First-principles data

| Compound | Space group | Case | Theory | Result | lab value |
|---|---|---|---|---|---|
| YAgF4 | P4/mmm | - | DFT-PBEsol | second-order elastic constant C33 123.7 GPa; second-order elastic constant C44 16.72 GPa; median photon energy of the optical transitions 11.10 eV; Poisson's ratio (Hill) 0.349; longitudinal sound velocity vl (polycrystalline) 4.845 km s⁻¹; polycrystalline transverse sound velocity 2.331 km s⁻¹ | - |
| Be1 Cd1 Mg1 Se4 Zn1 | I4̄ | - | Hartree-Fock | second-order elastic constant C33 77.14 GPa; second-order elastic constant C44 38.63 GPa; Poisson's ratio (Hill) 0.281; longitudinal sound velocity vl (polycrystalline) 4.677 km s⁻¹; polycrystalline transverse sound velocity 2.582 km s⁻¹; Debye temperature ΘD from the average sound velocity 292.7 K | - |
| chalcopyrite CGSe | - | - | HSE06+D3 | second-order elastic constant C33 102 GPa; second-order elastic constant C44 44.0 GPa; second-order elastic constant C66 44.1 GPa | - |
| Ba2 I1 P1 | P3̄m1 | - | DFT-PBEsol | second-order elastic constant C33 54.51 GPa; second-order elastic constant C44 13.91 GPa; Poisson's ratio (Hill) 0.276; longitudinal sound velocity vl (polycrystalline) 3.128 km s⁻¹; polycrystalline transverse sound velocity 1.741 km s⁻¹; Debye temperature ΘD from the average sound velocity 170.6 K | - |
| niobium triselenide | P2₁/m | - | r2SCAN+D4 | second-order elastic constant C33 86.3 GPa; second-order elastic constant C44 32.6 GPa; second-order elastic constant C66 16.2 GPa | - |
| TiWInC | P63mc | - | DFT-PBEsol | second-order elastic constant C33 300.4 GPa; second-order elastic constant C44 114.7 GPa; Poisson's ratio (Hill) 0.236; longitudinal sound velocity vl (polycrystalline) 5.609 km s⁻¹; polycrystalline transverse sound velocity 3.295 km s⁻¹; Debye temperature ΘD from the average sound velocity 447.8 K | - |
| HoVO4 | I41/amd | - | DFT-PBE | second-order elastic constant C33 301 GPa; second-order elastic constant C44 45.3 GPa; second-order elastic constant C66 19.6 GPa | C33 310.5 GPa, C44 48.5 GPa, C66 16.1 GPa |
| titanium molybdenum nitride (TiMoN₂) | P6̄ | - | DFT-PBEsol | second-order elastic constant C33 655.0 GPa; second-order elastic constant C44 165.4 GPa; Poisson's ratio (Hill) 0.264; longitudinal sound velocity vl (polycrystalline) 8.666 km s⁻¹; polycrystalline transverse sound velocity 4.907 km s⁻¹; Debye temperature ΘD from the average sound velocity 748.0 K | - |
| At2 H1 La1 | R3m | - | rev-vdW-DF2 | second-order elastic constant C33 30.13 GPa; second-order elastic constant C44 6.95 GPa; Poisson's ratio (Hill) 0.246 | - |
| LaAu₃Al₂ intermetallic | P6/mmm | - | vdW-DF-cx | second-order elastic constant C33 189.0 GPa; second-order elastic constant C44 49.82 GPa; Poisson's ratio (Hill) 0.326; longitudinal sound velocity vl (polycrystalline) 3.951 km s⁻¹; polycrystalline transverse sound velocity 2.007 km s⁻¹; Debye temperature ΘD from the average sound velocity 246.5 K | - |
| Al4 As6 B1 Ga1 | P3m1 | - | DFT-PBEsol | second-order elastic constant C33 162.2 GPa; second-order elastic constant C44 37.70 GPa; Poisson's ratio (Hill) 0.268; Vickers hardness (empirical model) 6.332 GPa; longitudinal sound velocity vl (polycrystalline) 5.658 km s⁻¹; polycrystalline transverse sound velocity 3.185 km s⁻¹ | - |
| Cd2 Si1 Te4 | I4̄2m | in the unit cell of Hg₂SiTe₄ | DFT-PBEsol | second-order elastic constant C33 33.76 GPa; second-order elastic constant C44 19.44 GPa; Poisson's ratio (Hill) 0.300; longitudinal sound velocity vl (polycrystalline) 2.795 km s⁻¹; polycrystalline transverse sound velocity 1.494 km s⁻¹; Debye temperature ΘD from the average sound velocity 154.7 K | - |
| S5 Se1 Ti3 | R3 | - | HSE06+D3(BJ) | second-order elastic constant C33 64.49 GPa; second-order elastic constant C44 23.67 GPa; Poisson's ratio (Hill) 0.185 | - |
| indium aluminum nitride (InAl₄N₅) | I4̄m2 | - | DFT-HSE06 | second-order elastic constant C33 269.9 GPa; second-order elastic constant C44 150.4 GPa; Poisson's ratio (Hill) 0.269; Vickers hardness (empirical model) 16.21 GPa; longitudinal sound velocity vl (polycrystalline) 8.884 km s⁻¹; polycrystalline transverse sound velocity 4.993 km s⁻¹ | - |
| ruthenium aluminum silicide (Ru₃Al₂Si) | P4/mmm | - | DFT-PBEsol | second-order elastic constant C33 390.8 GPa; second-order elastic constant C44 127.2 GPa; Poisson's ratio (Hill) 0.276; longitudinal sound velocity vl (polycrystalline) 6.988 km s⁻¹; polycrystalline transverse sound velocity 3.888 km s⁻¹; Debye temperature ΘD from the average sound velocity 550.7 K | - |
| andradite (Ca₃Fe₂Si₃O₁₂) | - | - | revPBE+D3 | second-order elastic constant C33 254 GPa; second-order elastic constant C44 73.9 GPa; second-order elastic constant C66 73.9 GPa | C44 85 GPa (andradite, garnet, single crystal, 298 K, 96 mol% andradite) |